crystal	symmetry	system	lab value	method	remark	result
LuSbO3	#62	-	-	r²SCAN+rVV10	-	net moment 0.00 μB per atom
Li2CP2	#139	-	-	DFT-LDA	-	elastic constant C44 -1.62 GPa
K2TiGeSe4	#70	-	-	HSE06 hybrid DFT	-	computed least direct gap 2.58 eV
ScGaAl2N4	P-42m	+1.2% biaxial strain in the (001) plane	-	PW91	without LO-TO splitting	top optical phonon 683 cm⁻¹
V5OsSi2	#115	-	-	r2SCAN meta-GGA	-	volume 12.7 Å³ per atom
Lu3GeN	#221	-	-	GGA-PBE	-	net moment 0.00 μB per atom
cubic double perovskite Ba2YIrO6	-	-	-	r2SCAN meta-GGA	-	net moment 0.20 μB per atom
NaLiSe	F-43m	-	-	GGA-PBEsol	-	computed band gap 2.49 eV
ordered inverse spinel Mg2MnO4	-	-	-	r²SCAN+U	-	energy of formation -2.60 eV per atom
In2GaPAs2	#119	-	-	HSE06 hybrid DFT	-	computed smallest direct gap 0.964 eV
YMnFe4S4	#10	-	-	r2SCAN meta-GGA	-	energy of formation -0.68 eV per atom
Fe3Co3Si2	#160	-1.5% biaxial strain in the (0001) plane	-	DFT-LDA	-	largest spin moment on one atom 2.835 μB
Zr5Po3Cl22	P1	-	-	HSE06+D3	-	energy of formation -1.72 eV per atom
Mn2GaC MAX phase	-	double counting: fixed, kelvin: 600	-	PBEsol+DMFT at 600 K with a fixed double counting	-	magnetic ions' share of the states at the poorer edge of the gap by DMFT, taken as 0 if there is no gap or a wide band sets it 0.0 %
KCoO2	#166	-	-	HSE06 hybrid DFT	-	computed band gap 4.08 eV
KLaCo2O5	#123	-	-	r²SCAN+U+rVV10	-	volume 12.9 Å³ per atom
La5Sn3C	#193	-	-	r²SCAN+rVV10	-	density 6.51 g/cm³; energy above competing phases 44 meV/atom; cohesive energy 5.13 eV/atom; states at Fermi level 0.76 per eV per atom
NaBe2F5	#150	-	-	r²SCAN+rVV10	-	energy of formation -3.36 eV per atom
LiCaBi	Pnma	-	-	a fit to the RPA's screening (on r²SCAN's bands)	-	inverse range of the screening 1.13 Å⁻¹
WVC2	P-6m2	-	-	GGA-PBEsol	-	resistivity at 300 K 12.5 μΩ cm
CsCl-type PdCu	-	at 5 GPa	PdCu (Pm-3m) at ambient pressure: volume 13.34 Å³/atom (diffraction)	r2SCAN meta-GGA	-	volume 12.9 Å³ per atom
Li2IrTl	#216	-	-	r2SCAN meta-GGA	-	density 10.69 g/cm³; energy above competing phases 151 meV/atom; cohesive energy 3.21 eV/atom; states at Fermi level 0.31 per eV per atom
LaIrGa2	#63	-	-	r2SCAN meta-GGA	-	net moment 0.00 μB per atom
ZrCr2H2	I-4	no spin	-	GGA-PBE	-	energy of formation -0.11 eV per atom
GaAs:Hg ([Hg] = 10^15.5 cm⁻³, growth temperature 550 °C, anion share 0.42)	-	-	-	VASP (PBEsol)	in holes, at the solubility limit	log10 of the doping limit per cm³ 17.00
LuHf2Rh2Sb3	#156	-	-	r2SCAN meta-GGA	-	computed band gap 0.13 eV
β-Li3PO4	Pmn21	-	Li3PO4 (Pnma): optical gap 8.16 eV (single crystal, 293 K, optical absorption edge at K = 100 cm-1)	LAK	-	computed band gap 6.69 eV
NiGeTeO6	#146	-	-	r2SCAN meta-GGA	-	shear modulus 108 GPa; Young's modulus 265 GPa
ThIrAs	#109	-	-	GGA-PBE	-	density 12.79 g/cm³; cohesive energy 6.58 eV/atom; states at Fermi level 0.62 per eV per atom
LiNO3	#167	+0.8% biaxial strain in the (0001) plane	-	PBE+D4	-	energy relative to the unstrained cell 0.454 meV/atom; mean in-plane stress, positive in tension 0.905 GPa
4H polytype of SiC containing 10^19.65 Al dopant atoms/cm³ after 2000 °C growth in a 10^−1 bar hydrogen ambient with anion share 0.5 followed by annealing at 1200 °C	-	-	-	VASP (PBEsol with hybrid band edges)	hydrogen from H2 or its compound with the anion, whichever gives it the lower chemical potential	log10 of the holes per cm³ 17.09; log10 of the compensating charge per cm³ 17.28; supersaturation -0.271 eV
LiMnAs	#129	element: Mn	-	PBEsol+U+V (U and V by linear response)	-	largest moment of an atom by PBEsol+U+V 4.31 μB